Computed values

According to GW (G₀W₀@PBE), ordered AlP0.5As0.5 (space group P3m1, #156) ((0001) biaxial strain, ε = +1.2%) has a calculated electronic band gap of 2.4 eV. According to GGA-PBEsol, HgTe (space group F-43m) has an a-axis lattice constant of 6.518 Å, a ρ_calc of 7.873 g cm⁻³, a mean NN distance of 2.822 Å and a mean interatomic distance between tellurium and its 4 nearest neighbouring atoms of 2.822 Å. Measurements on it find a = 6.429 Å (sphalerite, 298 K) and a density of 8.07 g/cm³ (coloradoite, natural mineral). At the GGA-PBEsol level, B2 YZn (space group Pm-3m, #221) shows a C44 of 47.07 GPa, an isotropic Poisson ratio (VRH) of 0.277, an aggregate compressional wave velocity V_P of 4.381 km/s, a transverse sound velocity v_t of the polycrystalline aggregate of 2.434 km/s and an elastic Debye temperature θ_D of 288.8 K. Experimentally, it has a C44 of 47.3 GPa (single crystal, single-crystal measurement) and a Debye temperature of 306.8 K (single crystal, from elastic constants, single-crystal elastic constants). At the r²SCAN level, ScCm3O6 (space group P21/c, #14) shows a ρ_calc of 10.27 g cm⁻³, an energy above the lowest-energy combination of other phases of 68 meV/atom and an energy of cohesion of 6.78 eV/atom. According to r²SCAN, RbPd2Bi2 (space group I4/mmm) has a ρ_calc of 8.33 g cm⁻³, an energy above the lowest-energy combination of other phases of 41 meV/atom, an energy of cohesion of 3.04 eV/atom and a density of states at the Fermi level of 0.52 per eV per atom. According to r²SCAN, CaTa2O6 (calcium metatantalate) (space group P-31m, #162) has a ρ_calc of 6.91 g cm⁻³, an energy above the lowest-energy combination of other phases of 46 meV/atom and an energy of cohesion of 7.14 eV/atom. At the PET-MAD-S 1.6+D3(BJ) (machine-learned potential) level, an atomically thin sheet of Ga3TeSe2 (space group Cm, #8) (1-layer-thick film) shows a cleavage energy of 0.3 J m⁻². At the GGA-PBEsol level, NbSe (niobium monoselenide) (space group Pm-3m, #221) shows a bulk modulus of 135 GPa. According to GGA-PBE, cubic strontium fluoride (space group Fm-3m, #225) has a softest optical mode frequency at q = 0 (negative if unstable) of 208.6 cm⁻¹. At the GGA-PBEsol level, beta-cesium chloride shows a calculated electronic band gap of 4.9 eV. When CsCl (Pm-3m) is measured, the band gap is 8.3 eV. According to r2SCAN+rVV10, Mn3Cd3As2Te3 (space group Imm2, #44) has a ρ_calc of 5.58 g cm⁻³, an energy above the lowest-energy combination of other phases of 54 meV/atom and an energy of cohesion of 2.96 eV/atom. At the MACE-MPA-0 (machine-learned potential) level, NbZrCN (space group P4/mmm) (-1% uniaxial strain along [100]) shows a strain energy per atom of 1.353 meV/atom and an applied uniaxial stress (σ > 0 for tension) of -3.692 GPa. According to r²SCAN, LiNbB3H (space group Cmcm, #63) has a ΔH_f of -0.6 eV/atom. At the GW (G₀W₀@PBE) level, tetragonal calcium carbide shows a calculated electronic band gap of 3.2 eV. At the r²SCAN level, ScNiSi (space group Pnma, #62) shows a flat-surface absorptance averaged over the solar spectrum of 49 %, a plasmonic quality factor −ε_1/ε_2 at 633 nm of 0.00, a reflectance at 633 nm of 51 %, a visible light transmission (VLT) at 10 nm film thickness of 29 %, a polarization contrast in reflectance at 633 nm of 7 points and an a* minus b* in the CIE L*a*b* colour space of -2. At the r2SCAN+rVV10 level, Rb3Ta2AsS11 (space group Cc, #9) shows a ΔH_f of -1.0 eV/atom. At the r²SCAN level, NaVSe2 (space group R-3m, #166) shows a ρ_calc of 4.57 g cm⁻³, an energy above the lowest-energy combination of other phases of 9 meV/atom and an energy of cohesion of 3.84 eV/atom. In experiments on NaVSe2 (R-3m), the density is 4.63 g/cm³ (type II, NaCrS2 type, 300 K, X-ray density, X-ray diffraction). At the r²SCAN level, ThCTe (space group C2/m, #12) shows a flat-surface absorptance averaged over the solar spectrum of 65 %, a plasmonic quality factor −ε_1/ε_2 at 633 nm of 0.00, a reflectance at 633 nm of 24 % and a visible light transmission (VLT) at 10 nm film thickness of 62 %. According to r2SCAN+rVV10, K3Tl2Bi3 (space group Cmcm, #63) has a ρ_calc of 6.63 g cm⁻³, an energy of cohesion of 2.22 eV/atom and a density of states at the Fermi level of 0.397 per eV per atom. At the r²SCAN level, MgWO4 (space group P-1) shows a ΔH_f of -2.6 eV/atom. In the lab, MgWO4 (P2/c) shows a formation enthalpy of -1517 kJ/mol (298 K, Kubaschewski's thermochemical tables). At the r²SCAN level, HfTcBeB (space group Amm2, #38) shows a ΔH_f of -0.6 eV/atom. According to r²SCAN, TaVMoP3 (space group P3m1, #156) has a softest optical mode frequency at q = 0 (negative if unstable) of 145.6 cm⁻¹. At the r2SCAN+rVV10 level, Tl2CdCl4 (space group P21/m, #11) shows a cell volume per atom of 30 A^3/atom. At the PET-MAD-S 1.6 (machine-learned potential) level, beta-lithium antimonide (+0.5% axial strain in the [111] direction) shows a strain energy per atom of 0.140 meV/atom and an applied uniaxial stress (σ > 0 for tension) of 0.487 GPa. At the PET-MAD, by classical dynamics level, K3Na3La4O9 (space group R3m) (element: Na, temperature: 600, vacancies: 2) (remark: an upper limit) shows a log₁₀ of the sodium self-diffusion coefficient (or its upper limit) from molecular dynamics with a universal machine-learning potential at 600 K with 2% of Na sites vacant of -5.55 cm²/s and a log10 partial ionic conductivity of sodium at 600 K with 2% of Na sites unoccupied (MD with a universal ML force field, value or upper bound) of -1.12 S/cm. At the r²SCAN level, NaAuHfTe3 (space group P21/m, #11) shows a cell volume per atom of 28 A^3/atom. According to GGA-PBEsol, cubic aluminum phosphide (under 6 GPa pressure) has an a-axis lattice constant of 5.358 Å, a ρ_calc of 2.503 g cm⁻³, a mean NN distance of 2.320 Å, a shortest center-to-vertex distance in the Al coordination polyhedron of 2.320 Å, a distance from Al to its farthest first-shell neighbor of 2.320 Å and a volume change of -5.913 %. Experimentally, AlP (F-43m) at ambient pressure has a = 5.47 Å (300 K). Experimentally, AlP (cubic, F-43m) at ambient pressure has a density of 2.4 g/cm³ (300 K). At the a fit to the RPA's screening (on r2SCAN's bands) level, LiBeH3 (space group R-3, #148) shows a range-separation parameter of 1.18 Å⁻¹. At the r2SCAN+rVV10 level, CsInI2 (space group Amm2, #38) shows a ρ_calc of 4.94 g cm⁻³, an energy above the lowest-energy combination of other phases of 46 meV/atom and an energy of cohesion of 2.70 eV/atom. At the r²SCAN level, CuFe2InSe4 (space group I-42m, #121) shows a ferroelectric double-well depth of 0.0 meV/atom and a polarisation switching energy barrier E_b of 0.0 meV/atom. At the GGA-PBE level, YbWO4 (space group I41/amd, #141) shows a cell volume per atom of 15 A^3/atom. At the GGA-PBEsol level, osbornite (titanium nitride) shows an electronic DOS in a window of about ±0.2 eV centered on the Fermi energy of 0.404 states/eV per atom, a mean magnitude of the group velocity on the Fermi surface of 7.307 10⁵ m/s, a directionally averaged bare plasma frequency of 7.930 eV and a mean ρ_0 × λ over crystal directions of 5.927 10⁻¹⁶ Ω m². When it is measured, the plasma energy is 7 eV.